| Element | Ionization potential (eV) |
|---|---|
| B | 8.30 |
| C | 11.26 |
| N | 14.53 |
| O | 13.62 |
| F | 17.42 |
| Ne | 21.56 |
| Na | 5.14 |
| Mg | 7.65 |
| Al | 5.99 |
| Si | 8.15 |